{"compound": "CoV2O7", "space_group": "R-3", "method": "r2SCAN+U", "formation energy [eV per atom]": -1.80}
{"compound": "NbGa2", "space_group": "I41/amd", "method": "r2SCAN", "volume [Å³ per atom]": 16.1}
{"compound": "TiSnSe2S2", "space_group": "P3m1", "system": "4 + 4 superlattice", "method": "LDA", "theoretical band gap [eV]": 0.00}
{"compound": "Ir3Te5Se", "space_group": "P31m", "method": "r2SCAN+rVV10", "formation energy [eV per atom]": -0.30}
{"compound": "Na5MgSnSb", "space_group": "R3m", "method": "r2SCAN+rVV10 with independent particles and r2SCAN+rVV10's gap, at long wavelengths", "long-wave birefringence by independent particles": 0.257, "long-wave refractive index by independent particles": 3.68}
{"compound": "magnesium tin nitride", "space_group": "R-3m", "method": "PET-OMat-S (machine-learned potential)", "lowest optical phonon at the zone centre (negative if imaginary) [cm⁻¹]": 183.6, "mean lattice thermal conductivity at 300 K [W/(m K)]": 12.53, "lattice thermal conductivity across the c axis at 300 K [W/(m K)]": 13.72, "lattice thermal conductivity along the c axis at 300 K [W/(m K)]": 10.14, "mean lattice thermal conductivity at 300 K with a single isotope of each element [W/(m K)]": 12.92}
{"compound": "Zr2Cu", "space_group": "I4/mmm", "method": "PBE", "volume [Å³ per atom]": 19.5, "measured": "volume 19.33 Å³/atom (diffraction)"}
{"compound": "K3CrS2F4", "space_group": "P-1", "method": "r2SCAN+rVV10", "theoretical least direct gap [eV]": 1.78}
{"compound": "lanthanum copper oxysulfide", "space_group": "P4/nmm", "system": "(100) facet, 4.0 Å film", "method": "PBE", "surface energy [J/m²]": 0.66}
{"compound": "Rh2BeGe", "space_group": "Fm-3m", "method": "r2SCAN", "density [g/cm³]": 9.77, "cohesive energy [eV/atom]": 5.23, "states at Fermi level [per eV per atom]": 0.279}
{"compound": "TaW2Nb", "space_group": "Pmmm", "system": "on the lattice of TaW2Mo", "method": "PBE", "density of states within about 0.2 eV of the Fermi level [states/eV per atom]": 0.669, "mean Fermi velocity [10⁵ m/s]": 6.854}
{"compound": "LiOH·H2O", "space_group": "Pm", "method": "r2SCAN", "density [g/cm³]": 1.54, "energy above competing phases [meV/atom]": 20, "cohesive energy [eV/atom]": 3.72, "measured": "LiOH(H2O) (monoclinic, C2/m): density 1510 kg/m³ (298 K)"}
{"compound": "tungsten oxytribromide", "space_group": "Immm", "method": "HSE06", "theoretical least direct gap [eV]": 1.23}
{"compound": "Ag2MgF6", "space_group": "P21/c", "method": "r2SCAN", "theoretical band gap [eV]": 1.06}
{"compound": "filled skutterudite CeFe4P12", "system": "compare: mixture", "method": "LDA", "volume in LDA [Å³ per atom]": 13.21, "formation energy in LDA [eV per atom]": -0.814}
{"compound": "Tl3PO3S", "space_group": "R-3", "method": "r2SCAN+rVV10", "volume [Å³ per atom]": 20.6}
{"compound": "AlBN2", "space_group": "P-4m2", "method": "PBEsol", "elastic constant C33 [GPa]": 522.8, "elastic constant C44 [GPa]": 202.9, "Poisson's ratio (Hill average)": 0.224, "Vickers hardness (empirical estimate) [GPa]": 27.57, "longitudinal speed of sound in a polycrystal [km/s]": 12.28, "transverse speed of sound in a polycrystal [km/s]": 7.322}
{"compound": "K2PtCl6-type rubidium hexachlorotitanate", "method": "PBEsol", "lowest optical phonon at the zone centre (negative if imaginary) [cm⁻¹]": 43.05}
{"compound": "CsNbN2", "space_group": "Fd-3m", "method": "r2SCAN+rVV10", "density [g/cm³]": 4.83, "energy above competing phases [meV/atom]": 16, "cohesive energy [eV/atom]": 5.33}
{"compound": "KGaH2", "space_group": "Cmcm", "method": "HSE06", "theoretical band gap [eV]": 1.80}
{"compound": "Cu3Al2Se4Br", "space_group": "I-4m2", "method": "HSE06+D3", "formation energy [eV per atom]": -0.67}
{"compound": "fluorite-type NbH2", "space_group": "Fm-3m", "system": "+2.4% uniaxial strain along [001], other dimensions held", "method": "PET-OMat-S (machine-learned potential)", "energy relative to the unstrained cell [meV/atom]": 3.743, "uniaxial stress, positive in tension [GPa]": 6.150}
{"compound": "PtGeS", "space_group": "Pca21", "method": "HSE06", "theoretical least direct gap [eV]": 2.01, "density [g/cm³]": 9.83, "energy above competing phases [meV/atom]": -173}
{"compound": "MoAlB MAB phase", "space_group": "Cmcm", "method": "r2SCAN", "density of states within about 0.4 eV of the Fermi level [states/eV per atom]": 0.207}
{"compound": "zinc-blende indium phosphide", "system": "at 3 GPa", "method": "r2SCAN", "volume [Å³ per atom]": 24.7, "measured": "InP (F-43m) at ambient pressure: volume 25.03 Å³/atom (diffraction)"}
{"compound": "CsHfF5", "space_group": "Amm2", "method": "PBE0", "formation energy [eV per atom]": -3.68}
{"compound": "Re2SiAs2", "space_group": "P-4c2", "method": "r2SCAN+rVV10", "shear modulus [GPa]": 100, "Young's modulus [GPa]": 261}
{"compound": "LiMnVO5", "space_group": "R32", "method": "r2SCAN+U", "density [g/cm³]": 3.48, "energy above competing phases [meV/atom]": 52}
{"compound": "hexagonal chromium disilicide", "method": "r2SCAN", "theoretical band gap [eV]": 0.57, "measured": "band gap 0.35 eV (C40, single crystal)"}
{"compound": "Tb3ScS6", "space_group": "C2", "method": "r2SCAN", "density [g/cm³]": 4.75, "energy above competing phases [meV/atom]": 42}
{"compound": "orthorhombic lanthanum scandate", "space_group": "Pnma", "method": "r2SCAN", "electronic permittivity": 4.63, "lowest optical vibration at Γ [cm⁻¹]": 92, "highest vibration at Γ, with the longitudinal shift [cm⁻¹]": 669, "lowest polar vibration [cm⁻¹]": 105, "static birefringence": 0.20}
{"compound": "Cr3F7", "space_group": "P21/m", "method": "r2SCAN+U", "density [g/cm³]": 3.70}